Simulation summary

Q: What does r2SCAN+rVV10 give for Na2PdH4 (space group P4/mmm)?
A: The volume is 12.5 Å³ per atom.

Q: What does r2SCAN+rVV10 give for Li2PbPuCl8 (space group P-1)?
A: The volume is 26.8 Å³ per atom.

Task: estimate the DFT-r2SCAN result for BeZn4Se2Te3 (space group Cm).
Answer: volume 24.9 Å³ per atom

Task: estimate the DFT-r2SCAN result for ZrTaSi2O7 (space group C2) (remark: doubtful: the cells may be in different spin or electronic states, so their differences needn't come from the stated change).
Answer: volume 11.9 Å³ per atom

Q: What does DFT-r2SCAN give for Y3AlIn2O9 (space group Cc)?
A: The volume is 13.2 Å³ per atom.

Task: estimate the SCAN+rVV10 result for MgPbSn4Se6 (space group P2/m).
Answer: volume 26.4 Å³ per atom

Task: estimate the DFT-r2SCAN result for CaYSc2Si2S2 (space group Pmmn).
Answer: volume 20.0 Å³ per atom

Task: estimate the r2SCAN+rVV10 result for PdPS4 (space group P-1).
Answer: volume 23.8 Å³ per atom

Task: estimate the DFT-r2SCAN result for LaZn2 (space group Imma).
Answer: volume 22.1 Å³ per atom
As measured, it has a volume of 23.00 Å³/atom (diffraction).

Q: What does DFT-r2SCAN give for a chemically disordered alloy of Sc0.375Y0.625VO4 (space group I41/amd)?
A: The volume is 12.7 Å³ per atom.

Q: What does r2SCAN+U give for Cs2CrF6 (space group Fm-3m)?
A: The volume is 20.0 Å³ per atom.
Experimentally, it has a volume of 20.40 Å³/atom (diffraction).

Q: What does DFT-HSE06 give for Ir5Pt (space group Cmmm) (-1% biaxial strain in the (001) plane)?
A: The volume is 14.0 Å³ per atom.